DFT results

In the lab, Pb0.50Sn0.50Te (alloy, NaCl structure, Fm-3m) shows a Debye temperature of 181.7 K (from elastic constants, from room-temperature elastic constants). When PbSnTe₂ (P4/mmm, No. 123) is calculated with PET-OMAD-S (machine-learned potential), the polycrystalline shear wave velocity is 1.678 km/s and the θ_D from elastic constants is 175.0 K. In the lab, Ir3Si (I4/mcm) shows a formation enthalpy of -36.7 kcal/mol (298 K). When Ir₃Si (Pm-3m, No. 221) is calculated with MACE-MPA-0 (machine-learned potential), the ΔH_f is -0.14 eV/atom. When Cr₄CdMgO₈ (F-43m, No. 216) is calculated with r2SCAN+U, the ΔH_f is -2.36 eV/atom. We ran HSE06 on SnBe₂As₂ (P-3m1, No. 164) and found that its volume per atom is 18.1 Å^3/atom. We ran r2SCAN on TlNbO₃ (thallium metaniobate) (Pm-3m, No. 221) and found that its volume per atom is 13.3 Å^3/atom. Measurements on OsSb2 (Pnnm) find a = 5.938, b = 6.696, c = 3.204 Å (298 K, diffraction, on the paper's own axes) and a density of 11.31 g/cm³ (loellingite). When OsSb2 (Pnnm) is calculated with PBEsol, the lattice parameter a is 5.956 angstrom, the length of lattice vector b is 6.689 angstrom, the cell length c is 3.205 angstrom, the theoretical density is 11.28 g/cm³ and the average nearest-neighbour interatomic distance is 2.622 angstrom. When TiTlCsO₃ (Cmcm, No. 63) is calculated with HSEsol, the calculated band gap is 3.97 eV. When SrHgC4 (P6/mmm) is calculated with r2SCAN+rVV10, the theoretical density is 5.96 g/cm³, the energy above the convex hull of competing phases is -22 meV per atom, the cohesive energy is 5.81 eV/atom and the density of states at the Fermi energy is 0.27 per eV per atom.